Computed values

- rhombohedral CsGeI3: BEEF-vdW cell volume per atom 48.6 Å³/atom [experiment: volume 42.79 Å³/atom (293 K, diffraction)]
- NbMo7 (P4/mmm), at 10 GPa: r2SCAN meta-GGA cell volume per atom 15.4 Å³/atom
- SbO(PO4) (Fddd): r2SCAN meta-GGA cell volume per atom 12.3 Å³/atom [experiment: SbO(PO4) (C2/c): volume 12.35 Å³/atom (diffraction)]
- monoclinic GaTe (C2/m): AM05 (remark: it relaxed far from the starting structure) cell volume per atom 42.8 Å³/atom [experiment: volume 29.94 Å³/atom (diffraction)]
- spinel ZnV2S4: r2SCAN meta-GGA cell volume per atom 18.1 Å³/atom
- U2Cu4P5 (uranium copper phosphide) (I4/mmm): PBEsol+D3(BJ) cell volume per atom 14.4 Å³/atom
- intermetallic Sc3Fe2Sn4 (C2/m): r2SCAN meta-GGA cell volume per atom 21.2 Å³/atom
- Ti5CN4 (P-6m2): MACE-MPA-0 (machine-learned potential) cell volume per atom 10.0 Å³/atom
- intermetallic Gd2Al3 (Fdd2): r2SCAN meta-GGA cell volume per atom 22.9 Å³/atom
- KNa2CoO4 (potassium sodium cobalt oxide) (I-42m): r2SCAN+U cell volume per atom 14.5 Å³/atom
- SrSO4 (I4_1/a): r2SCAN meta-GGA cell volume per atom 12.8 Å³/atom [experiment: SrSO4 (Pnma): volume 12.83 Å³/atom (diffraction)]
- CuSc2TaN4 (P-3m1): r2SCAN meta-GGA cell volume per atom 12.3 Å³/atom